DFT results

potassium nickel telluride (KNi₂Te₃) (space group R3̄m) was studied in r²SCAN+rVV10, where its E_form equals -0.43 eV atom⁻¹.

Within DFT (PBE), LaCo₂Zn₂ intermetallic (space group I4/mmm) is found to have a volumetric mass density of 7.44 g/cm^3, an energy relative to the most stable decomposition products of 94 meV per atom, an E_coh per atom of 3.43 eV atom⁻¹ and a total density of states (TDOS) at EF of 0.68 per eV per atom.

LaScIr₂ intermetallic (space group Fm3̄m) was studied in DFT (r2SCAN), where its volumetric mass density equals 11.83 g/cm^3, its E_coh per atom equals 6.22 eV atom⁻¹ and its total density of states (TDOS) at EF equals 0.43 per eV per atom.

Ge2RuI6 (space group P2/m) was studied in r²SCAN+rVV10, where its magnetic moment equals 0.00 Bohr magnetons per atom.

Within PBE+SOC, CdTe (cadmium telluride) (under biaxial strain of +1% in the (001) plane, other dimensions fixed) is found to have an average electron effective mass of 0.04 mₑ. As measured, unstrained CdTe (F-43m) has an electron mass of 0.11 m_e (density-of-states).

Within hybrid DFT (HSE06), Re₃S₂Br₅ (space group R3) is found to have a calculated E_gap of 2.79 eV.

Within PBEsol's harmonic phonons, strontium calcium iodide (SrCa₂I₆) (space group P3̄1m) is found to have a ΔEg(ZPR) at fixed lattice constants of -147 meV and a ΔEg(300 K) at fixed lattice parameters of -348 meV.

Within DFT (r2SCAN), BaMn₂As₂ (barium manganese arsenide) (space group I4/mmm) is found to have an average electron effective mass of 0.38 mₑ.

rosiaite-type lead metaantimonate (at a pressure of 12 GPa) was studied in DFT (PBEsol), where its lattice parameter a equals 5.270 Å, its lattice constant c equals 4.942 Å, its volumetric mass density equals 7.638 g/cm^3, its avg. NN distance rNN equals 2.033 Å, its minimum first-shell coordination distance d_min of Pb equals 2.431 Å and its d_max from Pb to its first coordination shell equals 2.431 Å. In the lab, PbSb2O6 (P-31m) at ambient pressure shows a = 5.301, c = 5.379 Å (diffraction).

Within DFT (r2SCAN), Sr₂TaO₃(BO₃) (space group Cmcm) is found to have a volumetric mass density of 5.53 g/cm^3, an energy relative to the most stable decomposition products of 115 meV per atom and an E_coh per atom of 6.56 eV atom⁻¹.

Within DFT (r2SCAN), Sc2RhIr4AlB2 (space group P2/m) is found to have a volumetric mass density of 12.68 g/cm^3, an energy relative to the most stable decomposition products of -1 meV per atom, an E_coh per atom of 6.80 eV atom⁻¹ and a total density of states (TDOS) at EF of 0.12 per eV per atom.

Within DFT (PBE), a (101̄0)-oriented surface of AuCu₃Sn₄ intermetallic (space group P3̄m1) (7.4 Å thin film) is found to have a DOS near EF (about ±0.2 eV) of 0.554 states/eV per atom.